Measured properties

Measurements on Na2Gd2Ti3O10 (I4/mmm, Z = 2, powder XRD) yield a unit cell volume of 406 Å³. Measurements on YPdTl (Fe2P type, P-62m, Z = 3) yield a unit cell volume of 195 Å³. By experiment, one obtains for Zr2CoH5 (P4/ncc, 32 atoms per cell, diffraction) a unit cell volume of 269 Å³. By experiment, one obtains for Li2GeTeO6 (R3, hexagonal axes, Z = 3, diffraction) a unit cell volume of 312 Å³. By experiment, one obtains for TiRe (Pm-3m, 2 atoms per cell, diffraction) a unit cell volume of 30 Å³. Measurements on ScB4Ir3 (P63/m, 16 atoms per cell, diffraction) yield a unit cell volume of 171 Å³. Measurements on Fe17Gd2 (Th2Zn17 type, R-3m, hexagonal axes, Z = 3) yield a unit cell volume of 784 Å³. By experiment, one obtains for Nb3Pt (W3O type (cP8), Pm-3n, Z = 2, polycrystal, X-ray diffraction) a unit cell volume of 137 Å³. Measurements on SiO2 (α-quartz, P3121, Z = 3, natural mineral, XRD Rietveld) yield a unit cell volume of 112 Å³. Measurements on MgTl (CsCl type, Pm-3m, 2 atoms per cell) yield a unit cell volume of 48 Å³. By experiment, one obtains for Mg3Sb2 (P-3m1, 5 atoms per cell, diffraction) a unit cell volume of 131 Å³. Measurements on InPd (Pm-3m, Z = 1) yield a unit cell volume of 34 Å³.